Computed values

Crystal & Space group & Case & Method & Remark & Result & lab value \\
\hline
Al$_{2}$TeSCl$_{2}$ & Cm, monoclinic & - & r²SCAN+rVV10 & - & minimum Al–Cl interatomic distance 2.10 Å; minimum Al–S interatomic distance 2.33 Å; minimum Al–Te interatomic distance 2.60 Å & - \\
FrYS2 & R-3m & - & r²SCAN+rVV10 & - & density-of-states mass of conduction electrons 1.1 mₑ; effective density of states in the conduction band at room temperature 3.1e+19 cm^-3; E$_{CB2}$ − E$_{CB1}$ 1.92 eV; m$_{h}$ 1.3 mₑ; hole density-of-states effective mass 2.2 mₑ; effective density of states for holes at room temperature 8.1e+19 cm^-3 & - \\
MgIn$_{2}$GeO$_{6}$ & R3, rhombohedral & - & DFT-r2SCAN & - & distance to the convex hull 42 meV/atom; E$_{coh}$ 4.80 eV/atom; ρ 6.38 g cm⁻³ & - \\
substitutional Al on the In site at the TiN(001)/InP(001) interface & - & 1.43×10¹⁴ per cm² & DFT-r2SCAN & the Fermi level reaches a band edge; an idealized interface; this method failed its lab check on Si and Ge & change in electron barrier height upon doping 0.02 eV & - \\
Ti$_{4}$Co$_{7}$Sn$_{6}$ & R-3m, rhombohedral & - & DFT-r2SCAN & metallic, and in good metals electrons carry most of the heat & K/μ 2.01; v$_{l}$ 5.00 km/s; transverse sound velocity 2.73 km/s; mean sound velocity v$_{m}$ 3.05 km/s; Debye temperature 360 K; minimum lattice thermal conductivity 0.92 W m-1 K-1 & - \\
K2U2NpS6 & C2/m & - & r²SCAN+rVV10 & - & ⟨V$_{Bader}$⟩(K) 21.9 Å^3; ⟨V$_{Bader}$⟩(U) 20.7 Å^3; ⟨V$_{Bader}$⟩(Np) 21.1 Å^3; ⟨V$_{Bader}$⟩(S) 33.9 Å^3 & - \\
MgZn$_{2}$O$_{3}$ & Imm2, orthorhombic & holes & r²SCAN + spin-orbit coupling & - & Seebeck coefficient at room temperature and a carrier concentration of 1e+18 cm⁻³ 624 μV/K; Seebeck coefficient at room temperature and a carrier concentration of 1e+19 cm⁻³ 427 μV/K; Seebeck coefficient at room temperature and a carrier concentration of 1e+20 cm⁻³ 241 μV/K; Seebeck coefficient at room temperature and a carrier concentration of 1e+21 cm⁻³ 112 μV/K & - \\
Ba$_{3}$Sr$_{4}$Au$_{4}$ & Immm, orthorhombic & - & DFT-r2SCAN & - & average partial charge on barium by Bader partitioning 1.08 e; average partial charge on strontium by Bader partitioning 1.11 e; average partial charge on gold by Bader partitioning -1.92 e & - \\
Zr$_{3}$SeS$_{5}$ & R3, rhombohedral & +0.5% biaxial strain in the (0001) plane & GLLB-SC & - & calculated VBM–CBM gap 2.01 eV & - \\
ordered InAs$_{0.75}$P$_{0.25}$(001) surface & Pmm2, orthorhombic & In termination above 2 As and, on the other side, In termination above AsP & r²SCAN+rVV10 & - & surface energy γ̄ (mean of top and bottom surfaces) 0.98 J/m²; mean tensile surface stress τ (in-plane average) 0.6 N/m & - \\
ordered CdTe$_{0.8}$Se$_{0.2}$ & P3m1, trigonal & - & r²SCAN+rVV10 & - & B$_{0}$ 44 GPa & - \\
Zr$_{3}$NbTa$_{6}$Si$_{8}$ & P1, triclinic & - & DFT-r2SCAN & - & V/N 16.3 Å3/atom & - \\
cobalt phosphosulphide & Pbca, orthorhombic & - & DFT-r2SCAN & - & average vibrational frequency of the cobalt atoms 277 1/cm; average vibrational frequency of the phosphorus atoms 360 1/cm; average vibrational frequency of the sulfur atoms 337 1/cm & - \\
manganous carbonate & Pnma, orthorhombic & - & r²SCAN+U & - & net magnetic moment μ 0.00 μ_B/atom & - \\
β-trisilicon tetranitride & - & P incorporated on the Si sublattice adjacent to Ti incorporated on the Si sublattice (P$_\text{Si}$–Ti$_\text{Si}$) & DFT-HSE06 & some electrons of P_Si–Ti_Si(-3) may be the host's own; another spin is within 0.1 eV & total magnetisation (charge state -3) 0 μ_B & - \\
RbK₂Bi & P6̄m2 & - & r²SCAN+rVV10 & - & m$_{h}$ (∥ ab) 6.0 mₑ; effective hole mass along the crystallographic c axis 2.5 mₑ & - \\
La2Pt6SiB & I4mm & - & DFT-r2SCAN & - & main component V$_{zz}$ of the EFG tensor at B -0.77 ×10²¹ V/m²; electric field gradient asymmetry η at the boron nucleus 0.00; absolute value of the nuclear quadrupole coupling constant of boron 0.760 MHz; frequency of the uppermost B NQR line 0.380 MHz & - \\
Sc10C3O8 & R-3m & - & DFT-r2SCAN & - & ρ 4.17 g cm⁻³; energy relative to the most stable decomposition products 87 meV/atom; E$_{coh}$ 6.79 eV/atom; total DOS at the Fermi energy 0.17 per eV per atom & - \\
NbIr3 & Pm-3m & +2.25% biaxial strain in the (001) plane & DFT-r2SCAN & - & frequency of the lowest Γ-point optical mode (negative values denote imaginary frequencies) 115.7 1/cm & - \\
Ni$_{2}$CuIn & P4/mmm, tetragonal & - & DFT-HSE06 & - & frequency of the lowest Γ-point optical mode (negative values denote imaginary frequencies) 121.2 1/cm & - \\
HfGe2 & Cmcm & - & DFT-PBEsol & - & V/N 17.5 Å3/atom & volume = 18.03 Å³/atom (diffraction) \\
half-Heusler LiInGe & - & holes & r²SCAN + spin-orbit coupling & The undoped crystal's own electrons and holes change the coefficient by 10 μV/K or more up to 10¹⁸ per cm³ at 300 K, up to 10¹⁹ at 600 K and up to 10²⁰ at 900 K, and the second set's often at heavier doping and lower temperature too. Those values, of which some even have their sign reversed, hang on the gap, and on giving electrons and holes the same relaxation time. r2SCAN can close a real gap & peak relaxation-time-normalized power factor at room temperature with S at least 100 μV K⁻¹ in absolute value 7.3 ×10¹⁰ W/(m K² s) & - \\
Sc$_{6}$MgAl$_{2}$ & P4$_{2}$/mnm, tetragonal & - & DFT-r2SCAN & - & ΔE$_{f}$ -0.18 eV/atom & - \\
CdGePAs & Cc, monoclinic & - & DFT-HSE06 & - & V/N 23.9 Å3/atom & - \\